DFT results

[r2SCAN] Ca3HgF8 (Pm-3m): E above hull = 2 meV atom⁻¹, E_coh = 4.73 eV atom⁻¹, density ρ = 4.79 g/cm³, formation enthalpy with spin-orbit coupling = -3.580 eV atom⁻¹
[HSE06] LaPdAuAg (R3m): V/N = 23 Å^3/atom
[r2SCAN] MgMo₂O₇ (P2₁/c), neutral Mg vacancy (V(Mg)), μ_Mg at the Mg-rich limit: change in total magnetic moment = 0.0 Bohr magnetons
[r2SCAN] ZrCuIn (P6₃mc): magnitude of CQ(Cu) = 0.871 MHz, highest nuclear quadrupole resonance frequency of copper = 0.436 MHz, electric field gradient (EFG) Vzz at indium nuclei = 8.69 ×10²¹ V/m², (Vxx − Vyy)/Vzz at the In site = 0.00, magnitude of CQ(In) = 162 MHz, highest nuclear quadrupole resonance frequency of indium = 27.0 MHz
[HSE06] La₂O₂Se (P3̄m1): high-frequency dielectric constant = 4.89, RI = 2.21, n_max − n_min = 0.027, reflectivity below the band gap = 0.142, electronic polarizability volume = 14.0 Å³ per formula unit
[HSE06+D3] CO₂ (P4₂/mnm), P42/mnm before relaxation: V/N = 15 Å^3/atom; vs expt.: CO2 (Pa-3): volume 14.82 Å³/atom (150 K, diffraction)
[r2SCAN] KLiTmF₅ (P2₁/c): E(VB) − E(VB−1) = 0.00 eV
[r²SCAN+rVV10] CsKCdI₄ (P2₁/m): magnitude of CQ(K) = 1.16 MHz, highest nuclear quadrupole resonance frequency of potassium = 0.617 MHz, electric field gradient (EFG) Vzz at cadmium nuclei = 1.57 ×10²¹ V/m², (Vxx − Vyy)/Vzz at the Cd site = 0.61
[r2SCAN] BeTlCl₃(110) surface (C2/m), 13.6 Å thick film: surface IP = 7.2 eV
[r2SCAN] Yb₃Ge₈ (P1̄): enthalpy of formation = -0.5 eV atom⁻¹
[r²SCAN with HSE06 band edges] α-spodumene (LiAlSi₂O₆), O vacancy (V(O)), 8f (0.13, 0.27, 0.7), growth conditions giving the lowest defect formation energy (remark: further charges may be stable): E_f(q = +2, EF = E_VBM) = -5.98 eV, E_f(q = +1, EF = E_VBM) = -1.63 eV, E_f(q = 0, EF = E_VBM) = 1.63 eV
[r²SCAN+rVV10] fcc Cu(100) on cubic YSe(100), lattice match 2: interfacial work of separation = 1.68 J/m^2, shortest interatomic distance across the interface = 2.64 Å, ΔΦ (Cu relative to YSe) = 1.86 eV
[r2SCAN] AgCuAl₂S₄ (I4̄2m): powder SHG coefficient = 4.48 pm/V, largest second-harmonic generation d coefficient for all-parallel polarisations = 6.12 pm/V, Miller coefficient = 0.045 pm/V
[PBEsol] Ti₂Ru₂CN (Imm2): theoretical bandgap energy = 0.0 eV
[r²SCAN+U] MgMnF4 (P21/c): mean atoms-in-molecules (AIM) basin volume for Mg = 4.5 Å3, mean atoms-in-molecules (AIM) basin volume for Mn = 10.1 Å3, mean atoms-in-molecules (AIM) basin volume for F = 14.3 Å3
[LDA] YAlN₂ (Pna2₁), Pb incorporated on the Y sublattice (Pb(Y)), 1-in-8 replacement: net spin magnetisation per cell = 0.921 Bohr magnetons, largest atomic spin magnetic moment = 0.163 Bohr magnetons